Computed values

- rutile MgF2: rSCAN volume per atom 10.7 Å³/atom [lab value: volume 10.87 Å³/atom (diffraction)]
- GeSi3 (R3m), (11-20) surface, 3.9 Å film, hydrogen-capped: PBEsol z_max − z_min of the non-H nuclei in the slab 1.950 angstrom, smallest separation between two non-hydrogen atoms 2.341 angstrom
- YLi3N2 (#164): r2SCAN E_form -0.90 eV/atom
- 20-nm-thick Ba-doped Ga23In13N36: HSE06 multiphonon and radiative capture in SRH statistics log₁₀ of the Shockley-Read-Hall (SRH) carrier lifetime -8.53 s
- HgBeCrF4 (P4/n): r2SCAN+rVV10 crystal density 4.99 g cm⁻³, E_hull (compound itself excluded from the hull) 84 meV/atom, energy of cohesion 4.32 eV/atom
- Ce2GeO2 (#139): r2SCAN absolute DOS spin polarization at EF 0.0 %
- Li2HgBi (F-43m): PET-OMat-S (machine-learned potential) (remark: without LO-TO splitting) top zone-centre optical mode 217 1/cm
- PdCs2Br3Cl (#38): the RPA on the volume (on PBEsol's orbitals) volume in the random-phase approximation 39.49 Å³/atom
- TiMnLiI6 (#149): r2SCAN+U+rVV10 (remark: the magnetic order is undecided) maximum on-site magnetic moment 4.62 μB, saturation magnetic polarisation Js 0.23 T, energy of the lowest non-ferromagnetic order relative to the ferromagnetic state 0.0 meV per magnetic atom
- Hg2Sb3Cl (#15): r2SCAN+rVV10 volume per atom 30.6 Å³/atom
- AgLaOTe (P4/nmm): r2SCAN E_form -2.11 eV/atom
- ZrSrO2Se (#123): PBEsol lowest zone-centre optic mode frequency (negative when imaginary) -159.7 1/cm, average high-frequency dielectric constant 6.206, long-wavelength index of refraction (isotropic average) 2.491, optical birefringence (extraordinary minus ordinary) 0.076